First-principles data

formula & symmetry & system & method & result & expt. \\
\hline
KSrP & P4/nmm & - & DFT-PBE & ΔE$_{f}$ -0.72 eV per atom & - \\
BiAlWO$_{6}$ & P312 & - & DFT-HSE06 & ΔE$_{f}$ -2.14 eV per atom & - \\
BaAlGeH & P3m1 & +1.6% uniaxial strain along [0001], other dimensions held & PBE0@PBE & calculated minimum vertical band gap 2.149 eV & - \\
LiYSe$_{2}$ & R-3m & - & DFT-PBEsol & lowest zone-centre optic mode frequency (negative when imaginary) 130.2 cm-1; mean electronic dielectric constant ε$_{∞}$ 7.166; isotropically averaged linear thermal expansion coefficient (TEC) at 300 K 20.73 ×10⁻⁶ K⁻¹; in-plane (⊥ c) coefficient of linear thermal expansion at 300 K 16.59 ×10⁻⁶ K⁻¹; c-axis coefficient of thermal expansion (CTE) at 300 K 29.02 ×10⁻⁶ K⁻¹; Gruneisen gamma at 300 K 1.567 & - \\
InAlN2 & P3m1 & - & DFT-HSE06 & calculated minimum vertical band gap 2.114 eV & Al0.5In0.5N (alloy, wurtzite, P63mc): optical gap 2.56 eV (film, sputtered on sapphire, degenerate n-type 10^20-10^21 cm-3, Burstein-Moss shifted) \\
BaGa$_{2}$Te$_{4}$ & I-4 & - & G0W0 with spin-orbit coupling & calculated E$_{g}$ 2.44 eV & - \\
GaAl2As2Sb & I-4m2 & - & PET-OMat-S (machine-learned potential) & lowest zone-centre optic mode frequency (negative when imaginary) 65.23 cm-1 & - \\
YAu$_{2}$ & I4/mmm & - & DFT-PBE & ΔE$_{f}$ -0.88 eV per atom & formation enthalpy -253.8 kJ/mol (high-temperature direct synthesis calorimetry) \\